Calculated properties

formula & symmetry & case & functional & remark & result & expt. \\
\hline
Ba2IrGa6 & P-3m1 & - & DFT-r2SCAN & - & width of hyperbolic range 0.00 eV; mean interband ε2 from 800 to 2500 nm 41 & - \\
TaCl$_3$ & C2/m & - & revTPSS & - & volume 29.3 Å³ per atom & TaCl3 (Fd-3m): volume = 41.17 Å³/atom (diffraction) \\
ScNaBr$_3$ & P$\bar{1}$ & - & DFT-HSE06 & - & calculated least direct gap 1.18 eV & - \\
tetragonal W$_5$Si$_3$ & - & dilute carbon-on-silicon substitution & DFT-r2SCAN & - & change of volume -4.8 Å³ per solute atom & - \\
WO$_3$ & P2/c & - & DFT-r2SCAN & - & density 7.14 g/cm³; energy above competing phases -47 meV/atom; cohesive energy 6.43 eV/atom & WO3 (P21/c): density = 7.16 g/cm³ (crystalline, approximate), cohesive energy = 2439.8 kJ/mol (standard enthalpy of atomisation at 298 K) \\
VFe$_3$Li$_2$O$_8$ & R$\bar{3}$m & - & r²SCAN+U & - & calculated band gap 1.37 eV & - \\
Mg3Cd2Se5 & I-4m2 & on the lattice of Mg3Hg2Se5 & DFT-r2SCAN & without LO-TO splitting & highest zone-center phonon frequency 318 cm⁻¹ & - \\
Ga$_2$In$_3$F$_9$ & R$\bar{3}$c & - & DFT-r2SCAN & - & distance to the next valence band 0.00 eV & - \\